First-principles data

Formula  Space group  System  Theory  Remark  Cell volume per atom [A^3/atom]  measured
Zr8Co3Cu  C222  -  r²SCAN  -  18  -
orthorhombic TiRu6Si5  Cmmm  -  r²SCAN  -  13  -
monoclinic Si19C21  C2  -  r²SCAN  -  10  -
La12Co7Al  R-3  -  r²SCAN  -  28  -
BiCuF6  R-3  -  r²SCAN+U  -  14  -
ε-tantalum nitride  P-62m  -  rev-vdW-DF2  -  11  volume = 11.34 Å³/atom (diffraction)
BaPbWO6  P312  -  PBEsol  -  16  -
monoclinic Zn2Pt2SnO8  Pm  -  r²SCAN  -  11  -
monoclinic TlCuPSe3  P21/c  -  r²SCAN  -  26  volume = 24.70 Å³/atom (175 K, diffraction)
tetragonal Ni2Cu3Zn4Ga  P4/mmm  -  r²SCAN  -  12  -
orthorhombic germanium carbide  Ama2  -  optPBE-vdW  -  17  -
bcc argon  -  at 6 GPa  rVV10  -  24  -
Sc6ZnIn3  P21/m  -  r²SCAN  -  22  -
Y2Rh3Al9  Cmcm  -  r²SCAN  -  17  -
orthorhombic ordered AlP0.5As0.25Sb0.25  Amm2  -1.5% biaxial strain in the (001) plane  PET-OMAD-S (machine-learned potential)  -  23  -
Ag13Au2  P-1  -  r²SCAN  -  17  -
cubic Pd7Ga  Fm-3m  -  r²SCAN+SOC  -  15  -
tetragonal La2Pd4GaP3  P-4m2  -  r²SCAN  -  18  -
tetragonal ordered In0.5Ga0.5Bi  P-4m2  -  r²SCAN+rVV10  -  35  -
Mo3Cr  Immm  +1% biaxial strain in the (001) plane  SevenNet-0 (machine-learned potential)  doubtful: it relaxed to a cell whose proportions differ from the given one's by over 8%  15  -
rhombohedral iron palladium  R-3m  -  PBEsol  -  13  -
Na2CaHfTe4  P2/m  +1% biaxial strain in the (010) plane  r²SCAN  -  31  -
beta-ruthenium tetraphosphide  P-1  -  SCAN  -  15  volume = 15.44 Å³/atom (diffraction)
SrLaAgSi3  Fmmm  -  r²SCAN  -  23  -
La4Ni6Au2SiGe7  I-42m  -  SG4  -  17  -
tetragonal TiFe2In  P4/mmm  -  r²SCAN+rVV10  doubtful  15  -
orthorhombic YMg3AsP2  Pnma  -  r²SCAN+rVV10  -  23  -
Y2RuCoZn  Imm2  -  HSEsol  -  18  -
hexagonal LaRh2B  P6222  -  r²SCAN  -  17  -
tetragonal BaPt3B  P4mm  -  TM  -  17  -
orthorhombic ordered NbSeI0.5Cl0.5  Imm2  -  r²SCAN+rVV10  -  24  -
B82-Zr2Al  -  -  PBEsol  -  20  -